| Crystal | Space group | System | Functional | Remark | Result | lab value |
|---|---|---|---|---|---|---|
| CaRb4Br6 | R-3c | - | r²SCAN+rVV10 | - | vibrational entropy (50 K) 121 J/(mol K); vibrational entropy (100 K) 265 J/(mol K); vibrational entropy (200 K) 440 J/(mol K); vibrational entropy (298 K) 547 J/(mol K); vibrational entropy (600 K) 736 J/(mol K); vibrational entropy (1000 K) 876 J/(mol K) | - |
| Ni8Sc | I4/mmm | - | DFT (r2SCAN) | - | energy above hull 64 meV/atom; cohesive energy 4.70 eV/atom; states at Fermi level 0.82 per eV per atom; unenhanced Sommerfeld coefficient 17.46 mJ/(mol K²); density 8.34 g/cm³ | - |
| perovskite barium hafnium sulfide (BaHfS3) | - | - | DFT (r2SCAN) | - | isochoric heat capacity (50 K) 43.0 J/(mol K); isochoric heat capacity (100 K) 80.0 J/(mol K); isochoric heat capacity (200 K) 108.0 J/(mol K); isochoric heat capacity (298 K) 116.5 J/(mol K); isochoric heat capacity (600 K) 122.5 J/(mol K); isochoric heat capacity (1000 K) 124.0 J/(mol K) | heat capacity = 122.3 J/(mol K) (powder, 298.15 K, low-temperature calorimetry) |
| non-crystalline As44Se33Ge16P7 | - | - | r²SCAN+rVV10 | a learned potential made the glass | vibrational entropy at 300 K 4.58 k_B per atom; zero-point energy 29.9 meV/atom | - |
| RhRuBa2Ge2 | P-4m2 | uniaxially strained by +0.5% along [100] | PBEsol+DMFT | - | electronic heat capacity coefficient γ 8.490 mJ/(mol K²) | - |
| Be3Co4Ti | P4/mmm | element: Co | r²SCAN, harmonic, at constant volume | - | harmonic heat capacity at 298 K by r2SCAN 160.0 J/(mol K) | - |
| NiCu2AsS4 | I-42m | (100) slab, 5.2 Å thin film | PBEsol+DMFT | - | electronic heat capacity coefficient γ 8.584 mJ/(mol K²) | - |
| Ba6NiAu2 | Pnnm | - | DFT (r2SCAN) | - | energy above hull 35 meV/atom; cohesive energy 2.99 eV/atom; states at Fermi level 0.63 per eV per atom; unenhanced Sommerfeld coefficient 13.32 mJ/(mol K²); density 5.01 g/cm³; formation energy with spin-orbit coupling -0.349 eV/atom | - |
| Rh2TiZr3 | P4mm | - | DFT (r2SCAN) | - | energy above hull 51 meV/atom; cohesive energy 6.02 eV/atom; states at Fermi level 0.69 per eV per atom; unenhanced Sommerfeld coefficient 9.72 mJ/(mol K²); density 7.99 g/cm³ | - |
| MoTi2CrN4 | P3m1 | (11-20) slab, 5.6 Å thin film | PBEsol+DMFT | - | electronic heat capacity coefficient γ 24.968 mJ/(mol K²) | - |
| Zr6PdIn | I4/mmm | - | DFT (r2SCAN) | - | energy above hull 86 meV/atom; cohesive energy 5.33 eV/atom; states at Fermi level 0.73 per eV per atom; unenhanced Sommerfeld coefficient 13.76 mJ/(mol K²); density 7.31 g/cm³ | - |
| ScCu2Te3 | C2/m | - | r²SCAN, harmonic, at constant volume | - | harmonic heat capacity at 298 K by r2SCAN 144.0 J/(mol K) | - |